First-principles data

We ran HSE06 on a zinc-for-indium substitution in In2O3 in No. 60 and found that its ε(+/2+) − Ev is 0.15 eV, its Ec − ε(+/2+) is 2.33 eV, its ε(-/+) − Ev is 1.11 eV and its Ec − ε(-/+) is 1.36 eV.

We ran PBEsol on InNbO4 in C2/m and found that its lowest q = 0 optical phonon frequency ν_opt (minus sign if imaginary) is 78.28 cm-1, its κl,avg (300 K) is 6.184 W m⁻¹ K⁻¹ and its directionally averaged lattice thermal conductivity at room temperature without isotope scattering is 6.188 W m⁻¹ K⁻¹.

When ordered SnS0.5Se0.5 in No. 141 (at a pressure of 2 GPa) is calculated with r²SCAN, the lowest q = 0 optical phonon frequency ν_opt (minus sign if imaginary) is -73.03 cm-1.

When Zr3N4 in R-3m is calculated with r²SCAN, the in-plane (ab) electron effective mass is 0.78 m₀ and the effective electron mass in the c direction is 0.91 m₀.

When Co3Mn3Ni2 in No. 71 is calculated with PBEsol+DMFT, the maximum long-time d-shell magnetic moment in the paramagnetic phase is 3.146 Bohr magnetons and the highest instantaneous on-site magnetic moment of the d electrons is 3.402 Bohr magnetons.

We ran r²SCAN on Bi2OSe2 in No. 72 and found that its in-plane electron effective mass is 0.28 m₀, its electron effective mass mn* (density of states) is 0.85 m₀, its Nc at room temperature is 2e+19 cm⁻³, its energy of the next conduction band above the lowest one is 0.00 eV, its hole effective mass mh* is 0.60 m₀ and its in-plane hole mass is 0.42 m₀.

We ran r²SCAN on a phosphorus-for-silicon substitution adjacent to an oxygen-for-nitrogen substitution in beta-N4Si3 in No. 176 and found that its binding energy of the complex for O_N^• + P_Si^• ⇌ (O_N-P_Si)^•• (energy cost of separating the pair) is -1.28 eV.

We ran HSE06 with spin–orbit coupling on the AlxGa1−xAs (x = 0.625)/Ge heterojunction, (110) orientation, at the in-plane lattice constant of Ge (remark: this method failed a lab check: barrier for electrons) and found that its Ec(Ge) - Ec(Al0.625Ga0.375As) is -0.239 eV.

When Li3Ni2O6Sb in No. 12 is calculated with r2SCAN+U, the average phonon frequency of the Li atoms is 311 cm-1, the average phonon frequency of the Ni atoms is 235 cm-1, the average phonon frequency of the Sb atoms is 243 cm-1 and the average phonon frequency of the O atoms is 442 cm-1.

When the W(100) (Im-3m)/cubic Ta(100) interface, fit 4 is calculated with r2SCAN+rVV10, the work of separation is 7.89 J m-2, the shortest nearest-neighbor distance across the interface is 2.81 Å and the ΔΦ (W relative to Ta) is 0.172 eV.

We ran PET-OMat-S+D3(BJ) (machine-learned potential) on AlCdInSeTe3 in No. 1 and found that its polycrystalline shear modulus in the Voigt-Reuss-Hill approximation is 17.22 GPa, its Hill-averaged Young's modulus is 43.17 GPa, its maximum zone-centre phonon frequency ω_max of the modelled cell is 341.5 cm-1, its energy of mixing ΔE_mix (reference states: CdAl2SeTe3 and CdIn2SeTe3, both in space group P1) is -4.435 meV per atom, its ν_VRH is 0.254 and its polycrystalline longitudinal sound velocity is 3.107 km/s.

We ran r2SCAN+rVV10 on AuCs2O2 in No. 139 and found that its formation energy is -1.07 eV atom⁻¹.

When AsBa2InO in No. 11 is calculated with r2SCAN with spin–orbit coupling, the valence-band spin splitting is 0.00 meV, the valence-band spin-splitting strength αv is 0.00 eV Å, the SOC-induced conduction-band spin splitting is 0.00 meV and the coefficient α of the linear-in-k spin splitting in the conduction band is 0.00 eV Å.

When In3Se in No. 65 is calculated with r2SCAN+rVV10, the ρλ along the worst axis is 18.0 ×10⁻¹⁶ Ω m².

We ran r2SCAN+rVV10 on CuScGeTe3 in Cmcm and found that its Cu 3d partial density of states at the Fermi level per eV per Cu atom is 0.078, its Sc 3d partial density of states at the Fermi level per eV per Sc atom is 0.062, its Ge 4s partial density of states at the Fermi level per eV per Ge atom is 0.010, its Ge 4p partial density of states at the Fermi level per eV per Ge atom is 0.15, its Te 5s partial density of states at the Fermi level per eV per Te atom is 0.001 and its Te 5p partial density of states at the Fermi level per eV per Te atom is 0.13.

We ran HSE06 on AlCuTe2 in No. 31 and found that its computed minimum vertical band gap is 1.062 eV. As measured, AlCuTe2 (I-42d) has a band gap of 2.06 eV.

When TaIrGe in F-43m (-2% biaxial strain in the (110) plane) is calculated with rSCAN, the strain energy per atom is 17.46 meV per atom and the mean biaxial stress (tension positive) is -7.975 GPa.

When SrCrHf7O16 in P1 is calculated with PBE0, the formation energy is -3.43 eV atom⁻¹.

When alpha-Mg2O7V2 (-1% strain applied along the [010] axis) is calculated with N12, the strain energy per atom is 0.586 meV per atom and the uniaxial stress (tension positive) is -1.385 GPa.

When FeP2Sc6 in No. 26 is calculated with r²SCAN, the volume is 19.1 Å3/atom.

When GaMn2Ti5 in No. 139 is calculated with r²SCAN, the mean imaginary part of the interband dielectric function from 800 to 2500 nm is 35.

When ZnTiN2 in Pmc21 is calculated with r2SCAN+rVV10, the density is 4.93 g/cc, the energy relative to competing phases is 44 meV per atom and the cohesive energy is 5.11 eV atom⁻¹.

When PtRhSn2 in No. 164 is calculated with r²SCAN, the 400–700 nm absorption cross section per volume of a sphere in water in the small-particle limit is 20 μm²/μm³ and the 700–1350 nm absorption cross section per volume of a sphere in water in the small-particle limit is 6.8 μm²/μm³.

When CuGe2PtSr in No. 119 is calculated with r²SCAN, the real part of the dielectric constant at a wavelength of 633 nm is -1.6 and the absorptive part ε2 of the complex permittivity for 633 nm light is 9.2.

When As2NaO7Sc in No. 5 is calculated with r²SCAN, the rate of change of the top mode's frequency with pressure is 6.4 cm-1/GPa, the mode Grüneisen parameter of the highest-frequency phonon is 0.69, the lowest mode Grüneisen constant from 50 cm-1 upwards is -1.9 and the bulk modulus is 100 GPa.

We ran r2SCAN+rVV10 shifted to the HSE06 gap on BaCaHgSb2 in No. 36 and found that its computed offset of the absorption onset above the band gap is 0.22 eV, its E_onset (direct absorption, α = 10/μm) is 1.86 eV, its direct absorption coefficient at 589 nm is 18 per μm and its limiting efficiency of a 0.5-micrometre-thick solar cell based on the direct absorption spectrum is 17.8 %.

We ran r²SCAN on FK3O4Se in No. 140 (remark: without LO-TO splitting) and found that its maximum zone-center phonon frequency (no LO-TO splitting) is 888 cm-1.

When a gallium-for-titanium substitution in amorphous SrTiO (atomic ratio Sr:Ti:O = 20:20:60) (avg. over sites) is calculated with HSE06 (remark: this method failed its lab check; a learned potential made the glass; the carrier often lies away from the defect), the ε(2-/-) − Ev is 4.19 eV, the Ec − ε(2-/-) is 0.62 eV, the ε(3-/2-) − Ev is 4.60 eV and the Ec − ε(3-/2-) is 0.21 eV.

We ran HSE06 on Ba2S3Zn in No. 62 and found that its computed band gap Eg is 2.99 eV. Measurements on it find a band gap of 3.18 eV (powder, optical absorption spectrum).

When bcc Tb is calculated with r²SCAN, the volume is 32.5 Å3/atom. Measurements on it find a volume of 32.48 Å³/atom (diffraction).

We ran r2SCAN+U+rVV10 on Cl3CrRb in No. 2 and found that its formation energy is -1.75 eV atom⁻¹.

We ran r²SCAN on Ag2Sc8Zn in No. 12 and found that its Sc 3d partial density of states at the Fermi level per eV per Sc atom is 0.48, its Ag 4d partial density of states at the Fermi level per eV per Ag atom is 0.029 and its Zn 3d partial density of states at the Fermi level per eV per Zn atom is 0.016.